GaVO2 (space group C2/m) | r2SCAN+U | bulk modulus: 136 GPa
Y$_{6}$AsTe$_{5}$ (space group C2/m) | r2SCAN+rVV10 | bulk modulus: 66 GPa
La6Bi2As3Te (space group C2/m) | r2SCAN+rVV10 | bulk modulus: 64 GPa
spurrite Ca$_{5}$Si$_{2}$O$_{8}$(CO$_{3}$) | DFT-r2SCAN | bulk modulus: 84 GPa
Dy$_{2}$RhSi$_{3}$ (space group P6$_{3}$/mmc) | DFT-r2SCAN | bulk modulus: 115 GPa
AgAuSn (space group F$\bar{4}$3m) | DFT-PBEsol | bulk modulus: 90 GPa
S$_{2}$Br$_{2}$ (disulfur dibromide) (space group Aea2) | r2SCAN+D4 | bulk modulus: 9 GPa
Fe$_{2}$Hf$_{3}$Si$_{4}$ (space group C2/m) | PET-OMat-S (machine-learned potential) | bulk modulus: 166 GPa
PtCuZn$_{3}$Sn$_{2}$ (space group P6$_{3}$/mmc) | DFT-r2SCAN | bulk modulus: 101 GPa
Ag$_{2}$In$_{2}$TeSe$_{3}$ (space group C2) | DFT-PBEsol | bulk modulus: 51 GPa
PdPtB (space group P2$_{1}$2$_{1}$2$_{1}$) | DFT-r2SCAN | bulk modulus: 207 GPa
GeSiSe3 (space group P21/c) | r2SCAN+D4 | bulk modulus: 22 GPa
OsSi$_{2}$ (osmium disilicide) (space group C2/m) | DFT-r2SCAN | bulk modulus: 219 GPa
ZrTi$_{2}$O$_{6}$ (space group P1) | DFT-r2SCAN | bulk modulus: 176 GPa
YSc$_{2}$Ni$_{3}$ (space group P4/mmm) | PET-OMat-S (machine-learned potential) | bulk modulus: 96 GPa
BaNb$_{2}$O$_{6}$ (barium metaniobate) (space group C2/m) | DFT-PBEsol | bulk modulus: 88 GPa
Ba$_{3}$Ag$_{4}$Ge$_{4}$ (space group Immm) | DFT-r2SCAN | bulk modulus: 52 GPa
Ni$_{3}$AuAl$_{2}$ (space group P4/mmm) | DFT-r2SCAN | bulk modulus: 180 GPa
CrSbO5 (space group C2/c) | r2SCAN+U | bulk modulus: 68 GPa
RbZnScBr$_{6}$ (space group P312) | DFT-PBEsol | bulk modulus: 15 GPa
Co$_{3}$Mn$_{7}$O$_{11}$ (space group P2$_{1}$) | r2SCAN+U | bulk modulus: 122 GPa
HfH$_{2}$S (space group P$\bar{3}$m1) | r2SCAN+rVV10 | bulk modulus: 59 GPa
BaSn$_{2}$P$_{2}$ (space group R$\bar{3}$m) | r2SCAN+rVV10 | bulk modulus: 48 GPa
Ba$_{2}$Zn$_{2}$Sn (space group C2/c) | PET-OMAD-S (machine-learned potential) | bulk modulus: 33 GPa
Pd$_{5}$AuZn$_{4}$ (space group P4/mmm) | DFT-r2SCAN | bulk modulus: 162 GPa
ZrS2 (space group R-3m) | r2SCAN+D3(BJ) | bulk modulus: 37 GPa [measured: ZrS2 (P-3m1): bulk modulus 32.7 GPa (powder, synchrotron XRD without pressure medium)]
Y4BiAs3 (space group P63/mmc) | r2SCAN+rVV10 | bulk modulus: 77 GPa
HoAsSe (space group Pnma) | r2SCAN+rVV10 | bulk modulus: 86 GPa
CuMg$_{4}$Al$_{9}$Si$_{9}$O$_{36}$ (space group P2) | DFT-r2SCAN | bulk modulus: 128 GPa
Ca3Zn2Al4 (space group C2/m) | DFT-r2SCAN | bulk modulus: 52 GPa
CaSiP$_{2}$ (space group P4$_{1}$2$_{1}$2) | DFT-r2SCAN | bulk modulus: 65 GPa
SrPd$_{2}$AsP (space group I4mm) | DFT-r2SCAN | bulk modulus: 100 GPa